DFT results

1. Rh5Ge3 (Pbam): r²SCAN energy above the ground-state hull 25 meV atom⁻¹, cohesive energy per atom 5.33 eV atom⁻¹, D(EF) 0.61 per eV per atom, unrenormalised electronic heat capacity coefficient 11.52 mJ/(mol K²), crystallographic density Dx 10.72 g cm⁻³; vs lab value: density 11.6 g/cm³ (orthorhombic, pycnometric)
2. CaPtIn (P-62m): r²SCAN energy above the ground-state hull 15 meV atom⁻¹, cohesive energy per atom 4.32 eV atom⁻¹, D(EF) 0.47 per eV per atom, unrenormalised electronic heat capacity coefficient 3.30 mJ/(mol K²), crystallographic density Dx 8.70 g cm⁻³, formation enthalpy with spin-orbit coupling -0.899 eV atom⁻¹
3. Sc2PdAl8 (P4/mmm): r²SCAN energy above the ground-state hull 11 meV atom⁻¹, cohesive energy per atom 4.24 eV atom⁻¹, D(EF) 0.29 per eV per atom, unrenormalised electronic heat capacity coefficient 7.5 mJ/(mol K²), crystallographic density Dx 3.63 g cm⁻³
4. YTaRu2 (P4/mmm): r²SCAN energy above the ground-state hull 0.0 meV atom⁻¹, cohesive energy per atom 6.63 eV atom⁻¹, D(EF) 0.35 per eV per atom, unrenormalised electronic heat capacity coefficient 3.28 mJ/(mol K²), crystallographic density Dx 11.15 g cm⁻³, formation enthalpy with spin-orbit coupling -0.462 eV atom⁻¹
5. Pt2Rh2CuAl3 (Pmmm), superlattice with a 1 + 1 repeat: PBEsol+DMFT linear specific heat coefficient γ 4.656 mJ/(mol K²)
6. U3NpOs2 (Cm): r²SCAN energy above the ground-state hull 42 meV atom⁻¹, cohesive energy per atom 6.32 eV atom⁻¹, D(EF) 1.14 per eV per atom, unrenormalised electronic heat capacity coefficient 16.20 mJ/(mol K²), crystallographic density Dx 20.05 g cm⁻³, formation enthalpy with spin-orbit coupling -0.167 eV atom⁻¹
7. La6Rh20P13 (P-3): r²SCAN energy above the ground-state hull 4 meV atom⁻¹, cohesive energy per atom 5.66 eV atom⁻¹, D(EF) 0.65 per eV per atom, unrenormalised electronic heat capacity coefficient 60.1 mJ/(mol K²), crystallographic density Dx 8.76 g cm⁻³
8. HfO2 (P21/m): PET-MAD, harmonic, at constant volume, on a structure that the potential relaxed and DFT didn't lattice specific heat Cv at 298 K (harmonic phonons, ML potential) 55.8 J/(mol K); vs lab value: HfO2 (P21/c): heat capacity 60.3 J/(mol K) (298.15 K, evaluated compilation)
9. CrCo2 (Cm), at 12 GPa: PBEsol+DMFT linear specific heat coefficient γ 13.788 mJ/(mol K²)
10. Co2AlB2 (Cmmm): r²SCAN energy above the ground-state hull 69 meV atom⁻¹, cohesive energy per atom 5.35 eV atom⁻¹, D(EF) 0.36 per eV per atom, unrenormalised electronic heat capacity coefficient 4.20 mJ/(mol K²), crystallographic density Dx 6.25 g cm⁻³
11. TmNi10Si2 (P4/nmm): r²SCAN energy above the ground-state hull 6 meV atom⁻¹, D(EF) 0.75 per eV per atom, unrenormalised electronic heat capacity coefficient 23.0 mJ/(mol K²), crystallographic density Dx 8.98 g cm⁻³, μ_net without 4f moments 0.65 μB per formula unit
12. Hf2FeRu (P4/mmm): r²SCAN energy above the ground-state hull 34 meV atom⁻¹, cohesive energy per atom 6.42 eV atom⁻¹, D(EF) 0.26 per eV per atom, unrenormalised electronic heat capacity coefficient 2.48 mJ/(mol K²), crystallographic density Dx 13.18 g cm⁻³, formation enthalpy with spin-orbit coupling -0.505 eV atom⁻¹
13. colquiriite-type LiSrAlF6: r²SCAN vibrational entropy at 50 K 17.1 J/(mol K), vibrational entropy at 100 K 54.9 J/(mol K), vibrational entropy at 200 K 133.2 J/(mol K), vibrational entropy at 298 K 199.8 J/(mol K), vibrational entropy at 600 K 339.3 J/(mol K), vibrational entropy at 1000 K 450.0 J/(mol K)
14. BaYAgTe2Se (Cmcm): r2SCAN+rVV10 vibrational entropy at 50 K 46.8 J/(mol K), vibrational entropy at 100 K 117.6 J/(mol K), vibrational entropy at 200 K 210.6 J/(mol K), vibrational entropy at 298 K 268.2 J/(mol K), vibrational entropy at 600 K 371.4 J/(mol K), vibrational entropy at 1000 K 447.6 J/(mol K)
15. Ti2SnC MAX phase: r2SCAN, harmonic, at constant volume CV(298 K) from r2SCAN harmonic phonons 81.2 J/(mol K)
16. VSn, film with its surfaces parallel to the (10-11) planes, around 8 angstroms thick, outermost tin swapped out for germanium: PBEsol+DMFT linear specific heat coefficient γ 4.902 mJ/(mol K²)
17. LaAu2Si2 (I4/mmm): r²SCAN vibrational entropy at 50 K 33.5 J/(mol K), vibrational entropy at 100 K 80.5 J/(mol K), vibrational entropy at 200 K 148.0 J/(mol K), vibrational entropy at 298 K 193.5 J/(mol K), vibrational entropy at 600 K 277.5 J/(mol K), vibrational entropy at 1000 K 340.5 J/(mol K)
18. Ca3Ga2N4 (C2/m): r²SCAN constant-volume heat capacity at 50 K 20.7 J/(mol K), constant-volume heat capacity at 100 K 72.9 J/(mol K), constant-volume heat capacity at 200 K 146.7 J/(mol K), constant-volume heat capacity at 298 K 180.0 J/(mol K), constant-volume heat capacity at 600 K 211.5 J/(mol K), constant-volume heat capacity at 1000 K 219.6 J/(mol K)
19. Hf3PdCu2Al3 (P-62m): r²SCAN energy above the ground-state hull 0.0 meV atom⁻¹, cohesive energy per atom 5.22 eV atom⁻¹, D(EF) 0.36 per eV per atom, unrenormalised electronic heat capacity coefficient 7.74 mJ/(mol K²), crystallographic density Dx 9.52 g cm⁻³, formation enthalpy with spin-orbit coupling -0.578 eV atom⁻¹
20. BaNi2SbAs (I4mm): r²SCAN energy above the ground-state hull 61 meV atom⁻¹, cohesive energy per atom 4.00 eV atom⁻¹, D(EF) 0.68 per eV per atom, unrenormalised electronic heat capacity coefficient 8.05 mJ/(mol K²), crystallographic density Dx 6.84 g cm⁻³, formation enthalpy with spin-orbit coupling -0.645 eV atom⁻¹
21. PtGaCrO6 (P42nm): r²SCAN vibrational entropy at 50 K 4.5 J/(mol K), vibrational entropy at 100 K 25.2 J/(mol K), vibrational entropy at 200 K 82.8 J/(mol K), vibrational entropy at 298 K 138.6 J/(mol K), vibrational entropy at 600 K 269.1 J/(mol K), vibrational entropy at 1000 K 377.1 J/(mol K)
22. SrPdAl (Pbcm): r²SCAN energy above the ground-state hull 13 meV atom⁻¹, cohesive energy per atom 3.83 eV atom⁻¹, D(EF) 0.41 per eV per atom, unrenormalised electronic heat capacity coefficient 2.88 mJ/(mol K²), crystallographic density Dx 5.30 g cm⁻³
23. Pd6Ge2P (P-62m): r²SCAN energy above the ground-state hull 0.0 meV atom⁻¹, cohesive energy per atom 4.49 eV atom⁻¹, D(EF) 0.17 per eV per atom, unrenormalised electronic heat capacity coefficient 3.60 mJ/(mol K²), crystallographic density Dx 10.24 g cm⁻³
24. CoNi6Sb (P4/mmm): r²SCAN energy above the ground-state hull 54 meV atom⁻¹, cohesive energy per atom 4.42 eV atom⁻¹, D(EF) 0.81 per eV per atom, unrenormalised electronic heat capacity coefficient 15.36 mJ/(mol K²), crystallographic density Dx 9.51 g cm⁻³, formation enthalpy with spin-orbit coupling -0.015 eV atom⁻¹
25. Ca3ScZn4 (P4/mmm): r²SCAN energy above the ground-state hull 26 meV atom⁻¹, cohesive energy per atom 2.28 eV atom⁻¹, D(EF) 0.60 per eV per atom, unrenormalised electronic heat capacity coefficient 11.28 mJ/(mol K²), crystallographic density Dx 3.91 g cm⁻³
26. EuSe2O5 (P-1): r²SCAN energy above the ground-state hull 27 meV atom⁻¹, cohesive energy per atom 4.27 eV atom⁻¹, D(EF) 0.69 per eV per atom, unrenormalised electronic heat capacity coefficient 13.12 mJ/(mol K²), crystallographic density Dx 5.28 g cm⁻³
27. Y4SbTe3 (Cmmm): r2SCAN+rVV10 energy above the ground-state hull 10 meV atom⁻¹, cohesive energy per atom 5.00 eV atom⁻¹, D(EF) 0.48 per eV per atom, unrenormalised electronic heat capacity coefficient 9.12 mJ/(mol K²), crystallographic density Dx 6.13 g cm⁻³, formation enthalpy with spin-orbit coupling -1.536 eV atom⁻¹
28. K2PaUSe4 (P2/m): r2SCAN+rVV10 energy above the ground-state hull 14 meV atom⁻¹, cohesive energy per atom 4.78 eV atom⁻¹, D(EF) 0.35 per eV per atom, unrenormalised electronic heat capacity coefficient 6.64 mJ/(mol K²), crystallographic density Dx 6.13 g cm⁻³, formation enthalpy with spin-orbit coupling -1.581 eV atom⁻¹
29. W3VCN (Imm2): PBEsol+DMFT linear specific heat coefficient γ 6.186 mJ/(mol K²)
30. Ti3Ta3Pt2 (Pmm2): r²SCAN energy above the ground-state hull 0.0 meV atom⁻¹, cohesive energy per atom 6.78 eV atom⁻¹, D(EF) 0.45 per eV per atom, unrenormalised electronic heat capacity coefficient 8.48 mJ/(mol K²), crystallographic density Dx 13.53 g cm⁻³, formation enthalpy with spin-orbit coupling -0.631 eV atom⁻¹
31. Y6CoBiSb (P-6): PBEsol+DMFT linear specific heat coefficient γ 31.806 mJ/(mol K²)
32. HfTa3C4 (Pm-3m): r2SCAN, quasi-harmonic to first order, at constant pressure, with the electrons' part, if any heat capacity at constant pressure at 300 K (r2SCAN) 152.8 J/(mol K)